First-principles data

Q: What does r²SCAN give for cubic Mg2GeO4 (Fd-3m, no. 227)?
A: The volume is 10 Å3/atom.
In experiments on it, the volume is 10.01 Å³/atom (diffraction).

Q: What does r²SCAN give for orthorhombic Bi2SiO5 (Cmc21, no. 36)?
A: The energy above the convex hull is 11 meV atom⁻¹, the cohesive energy per atom is 4.91 eV atom⁻¹, the calculated density is 7.82 g/cm³ and the DFT+SOC formation energy is -1.865 eV atom⁻¹.

Q: What does r²SCAN give for orthorhombic Ir6Rh5V (Immm, no. 71)?
A: The imaginary part of the interband dielectric function at 3 eV is 19 and the imaginary part of the interband dielectric function at 5 eV is 5.3.

Task: estimate the r²SCAN result for rhombohedral AuSr2As (R3m, no. 160).
Answer: computed E_g (direct) 0.618 eV